{"formula": "Ir2Zr (C15, Fd-3m, 24 atoms per cell)", "source": "lab-measured", "volume of the conventional unit cell [Å³]": 398}
{"formula": "Ga2NiS4 (FeGa2S4 type, P-3m1, Z = 1)", "source": "lab-measured", "volume of the conventional unit cell [Å³]": 136}
{"formula": "ErSi (Cmcm, Z = 4, diffraction)", "source": "lab-measured", "volume of the conventional unit cell [Å³]": 164}
{"formula": "CoH8C4O8 (C2/c, 84 atoms per cell, 298 K, diffraction)", "source": "lab-measured", "volume of the conventional unit cell [Å³]": 793}
{"formula": "Li2ZnCl4 (Fd-3m, 56 atoms per cell, diffraction)", "source": "lab-measured", "volume of the conventional unit cell [Å³]": 1110}
{"formula": "TiNi (CsCl type, Pm-3m, 2 atoms per cell)", "source": "lab-measured", "volume of the conventional unit cell [Å³]": 28}
{"formula": "Ba2DySbO6 (Fm-3m, 40 atoms per cell, diffraction)", "source": "lab-measured", "volume of the conventional unit cell [Å³]": 599}